{"formula": "Pb2Zr3S8", "sg": "C2/m", "xc": "hybrid DFT (HSE06)", "theoretical direct band gap [eV]": 2.02, "theoretical electronic band gap E_g with SOC included [eV]": 1.63, "theoretical SOC-corrected minimum direct gap [eV]": 1.96}
{"formula": "Cu3Dy3Sb4", "sg": "#220", "xc": "DFT (r2SCAN)", "remark": "4f levels left out", "theoretical direct band gap [eV]": 0.48, "theoretical electronic band gap E_g with SOC included [eV]": 0.33, "theoretical SOC-corrected minimum direct gap [eV]": 0.40}
{"formula": "CsBiC2O6", "sg": "#15", "xc": "hybrid DFT (HSE06)", "theoretical direct band gap [eV]": 5.74}
{"formula": "InCeCaCl6", "sg": "#163", "xc": "r²SCAN+U", "theoretical direct band gap [eV]": 2.15}
{"formula": "Np2AcCs3Te6", "sg": "#12", "xc": "hybrid DFT (HSE06)", "theoretical direct band gap [eV]": 2.05}
{"formula": "CaZnF4", "sg": "I41/a", "xc": "DFT (r2SCAN)", "theoretical direct band gap [eV]": 6.05}
{"formula": "C23H28N2O5", "sg": "C2", "xc": "hybrid DFT (HSE06)", "theoretical direct band gap [eV]": 5.09, "theoretical electronic band gap E_g with SOC included [eV]": 4.81}
{"formula": "Cs4H2ClF", "sg": "#74", "xc": "hybrid DFT (HSE06)", "theoretical direct band gap [eV]": 4.32, "theoretical electronic band gap E_g with SOC included [eV]": 4.24}
{"formula": "NdBa2SbO6", "sg": "#225", "xc": "hybrid DFT (HSE06)", "remark": "4f levels left out", "theoretical direct band gap [eV]": 5.71, "theoretical electronic band gap E_g with SOC included [eV]": 5.71, "theoretical SOC-corrected minimum direct gap [eV]": 5.71}
{"formula": "PuMg2K3Cl9", "sg": "#12", "xc": "hybrid DFT (HSE06)", "theoretical direct band gap [eV]": 1.24}
{"formula": "PuPtPb2O6", "sg": "#12", "xc": "hybrid DFT (HSE06)", "theoretical direct band gap [eV]": 1.50}
{"formula": "VMoO5", "sg": "P4/n", "xc": "HSE06+D3", "remark": "D3 may have made this false", "theoretical direct band gap [eV]": 3.25, "experimental value": "band gap = 1.6 eV (photoacoustic spectroscopy)"}